Computed values

Crystal, Symmetry, System, measured, Functional, Remark, Result
BaCu3O4, Cmmm, +1.5% uniaxial strain along [001], -, hybrid DFT (HSE06), doubtful, maximum local spin moment 0.646 μB
BiCu3S3, P212121, on the r2SCAN structure, "BiCu3S3 (P212121): smallest direct gap = 1.18 eV (film, 80 K, optical absorption onset)", PBE0, -, calculated smallest direct gap 2.54 eV
CaNaP3O9, P-1, -, -, DFT (r2SCAN), -, C44 27.1 GPa; C55 30.9 GPa; C66 27.7 GPa; C14 8.3 GPa; C15 -0.1 GPa; C16 -19.6 GPa
Ag2GeS3, Cmc21, "vacancy on the S sublattice (V_S), 8b site (0.16, 0.2, 0.39), under growth conditions most favorable to the defect", -, r2SCAN with HSE06 band edges, further charges may be stable, defect formation enthalpy with the Fermi energy at midgap 0.84 eV
SrB3F12, P63/m, -, -, DFT (r2SCAN), -, mean atomic volume 14 Å³/atom
Ni7Fe6V, P4/mmm, -, -, DFT-PBEsol, -, total magnetic moment per atom 1.3 μB/atom
Y4NiTeSe2, P2/m, -, -, r2SCAN+rVV10, -, zz component of the Ni electric-field-gradient tensor in its principal axis system -4.23 ×10²¹ V/m²; ηQ(Ni) 0.73; Ni quadrupolar coupling constant CQ (absolute value) 16.6 MHz; highest nuclear quadrupole resonance frequency of nickel 8.99 MHz; zz component of the Te electric-field-gradient tensor in its principal axis system 3.78 ×10²¹ V/m²; ηQ(Te) 0.25
PdPtFe4, F-43m, FM configuration, -, DFT-PBEsol, doubtful, DOS spin polarization near EF 2.98 %
C12H14N4O6Zn, P-1, -, -, r2SCAN+rVV10 shifted to the HSE06 gap, -, static refractive index n(0) 1.71; clamped-ion dielectric permittivity ε(∞) 2.93; refractive index at 589 nm 1.75; double refraction at long wavelengths 0.387; birefringence Δn at 589 nm 0.429; V-number 28
Mn7S2Te5, R3m, -, -, DFT-PBEsol, -, total magnetic moment per atom 2.4 μB/atom
RuNbAs, P-62m, -, -, DFT (r2SCAN), -, mean atomic volume 15 Å³/atom
ZrGeO4, C2/c, "In substituting for Ge, 1 in 4", -, DFT (r2SCAN), -, total spin moment ms of the cell 1 μB; maximum local spin moment 0.118 μB
NiMoFe2Ta2, C2/m, -, -, PET-OMat-S (machine-learned potential), -, compression modulus 200 GPa
Pd2Y3Si3, Cmcm, -, -, DFT (r2SCAN), -, rms vibrational amplitude of Si in the a direction at 298 K 0.072 Å; √⟨u_b²⟩ of Si at 298 K 0.086 Å; root-mean-square displacement of silicon along the c axis at 298 K 0.084 Å
MoNb2O8, P1, -, -, DFT (r2SCAN), -, zz component of the Mo electric-field-gradient tensor in its principal axis system 8.65 ×10²¹ V/m²; ηQ(Mo) 0.99; Mo quadrupolar coupling constant CQ (absolute value) 4.60 MHz; highest nuclear quadrupole resonance frequency of molybdenum 1.22 MHz
Ag3Mg4, R-3, -, -, DFT (r2SCAN), -, C15 17.1 GPa